formula  symmetry  case  method  result
La2I3Cl3  Cm  -  r2SCAN meta-GGA  calculated smallest direct gap 2.78 eV
C10H5F5Fe  P2_1/m  -  r2SCAN+rVV10  energy above the ground-state hull 483 meV atom⁻¹; energy of cohesion 5.06 eV atom⁻¹; ρ_calc 2.13 g/cm3
BeCd3Te4  P-43m  -  r2SCAN+rVV10  ρ_calc 5.71 g/cm3; energy relative to the most stable decomposition products 30 meV atom⁻¹; energy of cohesion 2.71 eV atom⁻¹
Cd4TeSeS2(110) surface  I-42m  outermost layer Cd2TeSe, subsurface Cd and, on the other side, outermost layer Cd, subsurface 2 S  r2SCAN+rVV10  average surface energy 0.46 J/m²; occupied surface-state energy relative to the VBM 0.12 eV; tensile surface stress averaged over both faces and all in-plane directions 0.2 N/m
Al3Ga4Sb7  R3  Zn_Ga center (site 2 of 2), substituted fraction x = 1/8  r2SCAN meta-GGA  unit cell dimension a 11.47 Å; cell parameter along the c axis 10.70 Å; mean dopant-site bond length (CN = 4) 2.626 Å; change in cell volume per atom -0.319 %
MoBa2O3F4  Cc  -  r2SCAN (on a learned potential's structures, which DFT didn't relax again where its forces were small, with any size correction from that potential's own relaxations)  interstitial H migration barrier along the lowest-energy path 0.177 eV
MgS5Cl4  P1  -  a hybrid's calculation of manganese's light (HSE06 ΔSCF on r2SCAN+U's structure, scaled to measurement)  Mn²⁺ emission energy 2.24 eV
TeSe  P6_3/mmc  -  GGA-PBEsol  cell volume per atom 24.9 A^3/atom